compound  space group  method  result  measured
Ni2O5S  I4_1/amd  r2SCAN+U  Vzz at the Ni nucleus -12.8 ×10²¹ V/m²; η of the EFG at Ni 0.01; magnitude of the Ni quadrupole coupling constant 50.3 MHz; highest pure quadrupole resonance frequency of nickel 25.2 MHz; Vzz at the S nucleus 1.05 ×10²¹ V/m²; η of the EFG at S 0.00  -
LaAg3F12  R-3c  r2SCAN  Vzz at the Ag nucleus -19.5 ×10²¹ V/m²; η of the EFG at Ag 0.13; Vzz at the La nucleus 14.1 ×10²¹ V/m²; η of the EFG at La 0.00; magnitude of the La quadrupole coupling constant 70.1 MHz; highest pure quadrupole resonance frequency of lanthanum 15.0 MHz  -
C13H16ClN3O2S  P-1  r2SCAN+rVV10  Vzz at the S nucleus 21.6 ×10²¹ V/m²; η of the EFG at S 0.46; magnitude of the S quadrupole coupling constant 36.3 MHz; highest pure quadrupole resonance frequency of sulfur 18.8 MHz; Vzz at the Cl nucleus 34.4 ×10²¹ V/m²; η of the EFG at Cl 0.08  -
Sn2Ti8Sb  C2/m  r2SCAN  Vzz at the Sn nucleus 4.72 ×10²¹ V/m²; η of the EFG at Sn 0.14; Vzz at the Sb nucleus 6.71 ×10²¹ V/m²; η of the EFG at Sb 0.76; magnitude of the Sb quadrupole coupling constant 88.1 MHz; highest pure quadrupole resonance frequency of antimony 24.3 MHz  -
InPd2Si  P2_1/c  r2SCAN  Vzz at the In nucleus -8.02 ×10²¹ V/m²; η of the EFG at In 0.60; magnitude of the In quadrupole coupling constant 150 MHz; highest pure quadrupole resonance frequency of indium 24.2 MHz; Vzz at the Si nucleus 3.19 ×10²¹ V/m²; η of the EFG at Si 0.54  -
SnRb4GeSe6  P1  r2SCAN+rVV10  Vzz at the Sn nucleus -12.1 ×10²¹ V/m²; η of the EFG at Sn 0.92; Vzz at the Ge nucleus -8.19 ×10²¹ V/m²; η of the EFG at Ge 0.82; magnitude of the Ge quadrupole coupling constant 38.8 MHz; highest pure quadrupole resonance frequency of germanium 6.10 MHz  -
Sc2CoIO8  Cmmm  r2SCAN  Vzz at the Co nucleus 3.69 ×10²¹ V/m²; η of the EFG at Co 0.94; magnitude of the Co quadrupole coupling constant 37.5 MHz; highest pure quadrupole resonance frequency of cobalt 7.27 MHz; Vzz at the Sc nucleus 2.59 ×10²¹ V/m²; η of the EFG at Sc 0.71  -
Tc2SrF11  I4/mcm  r2SCAN  Vzz at the Sr nucleus 2.92 ×10²¹ V/m²; η of the EFG at Sr 0.04; magnitude of the Sr quadrupole coupling constant 21.5 MHz; highest pure quadrupole resonance frequency of strontium 3.59 MHz; Vzz at the Tc nucleus -11.7 ×10²¹ V/m²; η of the EFG at Tc 0.61  -
LaIn  Cmcm  r2SCAN  Vzz at the La nucleus -3.20 ×10²¹ V/m²; η of the EFG at La 0.16; magnitude of the La quadrupole coupling constant 15.9 MHz; highest pure quadrupole resonance frequency of lanthanum 3.41 MHz; Vzz at the In nucleus -7.44 ×10²¹ V/m²; η of the EFG at In 0.81  -
Al2Pt8Si  C2/m  r2SCAN  Vzz at the Al nucleus 2.50 ×10²¹ V/m²; η of the EFG at Al 0.43; magnitude of the Al quadrupole coupling constant 8.85 MHz; highest pure quadrupole resonance frequency of aluminum 2.57 MHz; Vzz at the Si nucleus -1.20 ×10²¹ V/m²; η of the EFG at Si 0.35  -
AlAg6Mg  P-6m2  r2SCAN  Vzz at the Mg nucleus -0.29 ×10²¹ V/m²; η of the EFG at Mg 0.00; magnitude of the Mg quadrupole coupling constant 1.38 MHz; highest pure quadrupole resonance frequency of magnesium 0.414 MHz; Vzz at the Al nucleus -0.06 ×10²¹ V/m²; η of the EFG at Al 0.00  -
AlRbCs2Cl6  Fm-3m  r2SCAN+rVV10  Vzz at the Cs nucleus 0.00 ×10²¹ V/m²; Vzz at the Rb nucleus 0.00 ×10²¹ V/m²; Vzz at the Al nucleus 0.00 ×10²¹ V/m²; Vzz at the Cl nucleus 9.60 ×10²¹ V/m²; η of the EFG at Cl 0.00; magnitude of the Cl quadrupole coupling constant 19.0 MHz  -
TaHfFeO6  P4_2nm  r2SCAN+U  Vzz at the Ta nucleus -14.6 ×10²¹ V/m²; η of the EFG at Ta 0.81; magnitude of the Ta quadrupole coupling constant 1123 MHz; highest pure quadrupole resonance frequency of tantalum 224 MHz  -
La8Ir3Au3N  R-3m  r2SCAN  Vzz at the N nucleus 0.16 ×10²¹ V/m²; η of the EFG at N 0.00; magnitude of the N quadrupole coupling constant 0.080 MHz; highest pure quadrupole resonance frequency of nitrogen 0.060 MHz  -
AlGa4IrSc  P4/mmm  r2SCAN  Vzz at the Sc nucleus -0.67 ×10²¹ V/m²; η of the EFG at Sc 0.00; magnitude of the Sc quadrupole coupling constant 3.54 MHz; highest pure quadrupole resonance frequency of scandium 0.758 MHz; Vzz at the Ga nucleus 12.6 ×10²¹ V/m²; η of the EFG at Ga 0.45  -
ZnIr2Hf3  P4/mmm  r2SCAN  Vzz at the Zn nucleus 2.49 ×10²¹ V/m²; η of the EFG at Zn 0.00; magnitude of the Zn quadrupole coupling constant 7.33 MHz; highest pure quadrupole resonance frequency of zinc 2.20 MHz  -
In3IBrCl  P2_1/m  r2SCAN+rVV10  Vzz at the I nucleus 4.65 ×10²¹ V/m²; η of the EFG at I 0.58; magnitude of the I quadrupole coupling constant 77.3 MHz; highest pure quadrupole resonance frequency of iodine 21.9 MHz; Vzz at the Br nucleus 1.07 ×10²¹ V/m²; η of the EFG at Br 0.91  -
YCu3  Pmmn  r2SCAN  Vzz at the Y nucleus 1.64 ×10²¹ V/m²; η of the EFG at Y 0.10  -
Ca7Bi3N2  Cmmm  r2SCAN+rVV10  Vzz at the N nucleus -0.94 ×10²¹ V/m²; η of the EFG at N 0.28; magnitude of the N quadrupole coupling constant 0.464 MHz; highest pure quadrupole resonance frequency of nitrogen 0.380 MHz  -
PtLaCa2  Cmcm  r2SCAN  Vzz at the Ca nucleus -0.68 ×10²¹ V/m²; η of the EFG at Ca 0.75; magnitude of the Ca quadrupole coupling constant 0.673 MHz; highest pure quadrupole resonance frequency of calcium 0.136 MHz; η of the EFG at La 0.03  -
Sm11Ni4In9  Cmmm  r2SCAN  Vzz at the Ni nucleus 6.69 ×10²¹ V/m²; η of the EFG at Ni 0.59; magnitude of the Ni quadrupole coupling constant 26.2 MHz; highest pure quadrupole resonance frequency of nickel 13.8 MHz  -
LiCs2AsO4  Cmc2_1  r2SCAN  Vzz at the Li nucleus 0.159 ×10²¹ V/m²; η of the EFG at Li 0.57; magnitude of the Li quadrupole coupling constant 0.153 MHz; highest pure quadrupole resonance frequency of lithium 0.081 MHz; Vzz at the As nucleus 1.54 ×10²¹ V/m²; η of the EFG at As 0.44  -
AuSiTe  Pnma  r2SCAN+rVV10  Vzz at the Si nucleus 2.34 ×10²¹ V/m²; η of the EFG at Si 0.88; Vzz at the Te nucleus -41.1 ×10²¹ V/m²; η of the EFG at Te 0.52  -
AgSbH2F8  P-1  r2SCAN+rVV10  Vzz at the H nucleus 3.89 ×10²¹ V/m²; η of the EFG at H 0.01; magnitude of the H quadrupole coupling constant 0.269 MHz; highest pure quadrupole resonance frequency of hydrogen 0.202 MHz  -
Sn2Mn2Ba  I4/mmm  r2SCAN  Vzz at the Ba nucleus 1.06 ×10²¹ V/m²; η of the EFG at Ba 0.00; magnitude of the Ba quadrupole coupling constant 6.03 MHz; highest pure quadrupole resonance frequency of barium 3.01 MHz; Vzz at the Mn nucleus 0.28 ×10²¹ V/m²; η of the EFG at Mn 0.00  -
Hf2Sc3N4  C2/m  r2SCAN  Vzz at the Hf nucleus -18.2 ×10²¹ V/m²; η of the EFG at Hf 0.02; magnitude of the Hf quadrupole coupling constant 1480 MHz; highest pure quadrupole resonance frequency of hafnium 317 MHz  -
rutile-like CoC4N6  -  r2SCAN  Vzz at the Co nucleus 12.7 ×10²¹ V/m²; η of the EFG at Co 0.81; magnitude of the Co quadrupole coupling constant 129 MHz; highest pure quadrupole resonance frequency of cobalt 25.7 MHz; Vzz at the C nucleus -2.43 ×10²¹ V/m²; η of the EFG at C 0.05  -
Ru5CrNb6  Cmmm  r2SCAN  Vzz at the Cr nucleus -1.10 ×10²¹ V/m²; η of the EFG at Cr 0.65; magnitude of the Cr quadrupole coupling constant 4.00 MHz; highest pure quadrupole resonance frequency of chromium 2.14 MHz  -
BaFeAs2O8  C2/m  r2SCAN+U  Vzz at the Ba nucleus -15.8 ×10²¹ V/m²; η of the EFG at Ba 0.21; magnitude of the Ba quadrupole coupling constant 90.0 MHz; highest pure quadrupole resonance frequency of barium 45.3 MHz; Vzz at the Fe nucleus 1.40 ×10²¹ V/m²; η of the EFG at Fe 0.11  -
PbTlO2Br  P2_1/m  r2SCAN+rVV10  Vzz at the Tl nucleus 16.3 ×10²¹ V/m²; η of the EFG at Tl 0.97; Vzz at the Pb nucleus -16.4 ×10²¹ V/m²; η of the EFG at Pb 0.85; Vzz at the Br nucleus 34.5 ×10²¹ V/m²; η of the EFG at Br 0.12  -
Cr6ScSi6  P6/mmm  r2SCAN  Vzz at the Sc nucleus 0.17 ×10²¹ V/m²; η of the EFG at Sc 0.00; magnitude of the Sc quadrupole coupling constant 0.879 MHz; highest pure quadrupole resonance frequency of scandium 0.188 MHz; Vzz at the Cr nucleus -4.93 ×10²¹ V/m²; η of the EFG at Cr 0.36  -
scheelite-type MoSrO4  I4_1/a  r2SCAN  Vzz at the Sr nucleus -3.03 ×10²¹ V/m²; η of the EFG at Sr 0.00; magnitude of the Sr quadrupole coupling constant 22.4 MHz; highest pure quadrupole resonance frequency of strontium 3.73 MHz; Vzz at the Mo nucleus 5.08 ×10²¹ V/m²; η of the EFG at Mo 0.00  quadrupole coupling 22.8 MHz (for Sr, for ⁸⁷Sr, by nuclear magnetic resonance, on a powder)